Computed values

When ordered MgHf$_{0.5}$Ti$_{0.5}$O$_3$ (space group R3, rhombohedral) is calculated with PBE, the atomic volume is 11.1 A^3/atom.
We ran r²SCAN on SrHgPb (space group P6$_3$mc, hexagonal) and found that its crystal density is 8.99 g/cm^3, its energy relative to the most stable decomposition products is -39 meV atom⁻¹, its cohesive energy is 2.28 eV/atom and its DOS at the Fermi level is 0.12 per eV per atom.
When ordered Sc$_{0.5}$Ga$_{0.5}$N (space group P3m1, trigonal) (on the lattice of ScInN2) is calculated with HSE06, the calculated minimum direct energy gap is 2.513 eV.
We ran r²SCAN on InHfF$_7$ (space group Amm2, orthorhombic) and found that its total magnetic moment per atom is 0.00 Bohr magnetons per atom.
We ran PBEsol on ScNi (space group Pm$\bar{3}$m, cubic) and found that its ω$_{ln}$ is 15.3 meV and its twice the first moment of the Eliashberg function α²F(ω) is 90 meV².
When fcc calcium metal (+1.5% shear strain between [001] and [110]) is calculated with vdW-DF, the mean density of states in a window of roughly ±0.2 eV centred on E$_F$ is 1.200 states/eV per atom, the ħω_p (directional average) is 4.419 eV, the directionally averaged resistivity–mean free path product is 12.00 10⁻¹⁶ Ω m², the strain energy E$_s$ is 0.532 meV atom⁻¹ and the σ$_{shear}$ is 0.271 GPa.
We ran HSE06@PBE on antifluorite Li2Te (space group Fm-3m) and found that its calculated E$_g$ is 3.11 eV.
We ran r²SCAN+D4 on ZnCl2 (space group I-42d) and found that its atomic volume is 24.6 A^3/atom. In experiments on ZnCl2 (P21/c), the volume is 25.33 Å³/atom (diffraction).